Computed values

Formula & Symmetry & System & Functional & Result & measured \\
\hline
Dy1 In2 Ni1 & Cmcm & - & WC & average DOS within approximately ±0.2 eV of the Fermi level 4.678 states/eV per atom; spin polarisation near the Fermi level -89.63 %; maximum local spin moment 4.702 μ_B & - \\
TiS & P-6m2 & +2.4% (11-20) biaxial strain & HSE06 & average DOS within approximately ±0.2 eV of the Fermi level 0.088 states/eV per atom & - \\
ZnIn & C2/m & - & PBEsol & average DOS within approximately ±0.2 eV of the Fermi level 0.353 states/eV per atom; mean Fermi speed 13.31 10⁵ m/s; Drude plasma energy ħω_p averaged over directions 10.02 eV; mean ρ$_0$ × λ over crystal directions 7.373 10⁻¹⁶ Ω m² & - \\
NiPt$_2$Fe & P4/mmm & - & r2SCAN+rVV10 & average DOS within approximately ±0.2 eV of the Fermi level 0.598 states/eV per atom; mean Fermi speed 4.297 10⁵ m/s; spin polarisation near the Fermi level -54.71 %; maximum local spin moment 3.445 μ_B & - \\
Ru$_3$Nb$_2$ & I4/mmm & lattice fixed to that of V$_2$Ru$_3$ & PBEsol & average DOS within approximately ±0.2 eV of the Fermi level 0.956 states/eV per atom & - \\
Heusler AlCo$_2$Nb & Fm-3m & - & HSE03 & average DOS within approximately ±0.2 eV of the Fermi level 0.277 states/eV per atom; spin polarisation near the Fermi level -2.15 %; maximum local spin moment 1.445 μ_B & ordered moment 0.67 μB (for Co) \\
La$_2$AsS & P4/mmm & - & AM05 & average DOS within approximately ±0.2 eV of the Fermi level 0.415 states/eV per atom; mean Fermi speed 6.132 10⁵ m/s & - \\
Zn$_6$Ir$_2$Mg & R-3m & - & HSE12s & average DOS within approximately ±0.2 eV of the Fermi level 0.207 states/eV per atom & - \\
V$_2$CuSe$_6$ & C2/m & - & rev-vdW-DF2 & average DOS within approximately ±0.2 eV of the Fermi level 0.447 states/eV per atom & - \\
Ga$_3$IrCe & I4mm & - & r²SCAN & average DOS within approximately ±0.2 eV of the Fermi level 0.967 states/eV per atom & - \\
ZnRh$_5$W$_4$ & P4/mmm & - & PBEsol & average DOS within approximately ±0.2 eV of the Fermi level 0.467 states/eV per atom; Hill-averaged shear modulus G$_H$ 149.2 GPa; E$_{VRH}$ 381.6 GPa; elastic stiffness c11 569.0 GPa; elastic stiffness c12 121.3 GPa; elastic stiffness c13 197.8 GPa & - \\
Ga$_2$Sb$_2$NP$_3$ & P3m1 & - & TASK & average DOS within approximately ±0.2 eV of the Fermi level 0.115 states/eV per atom & - \\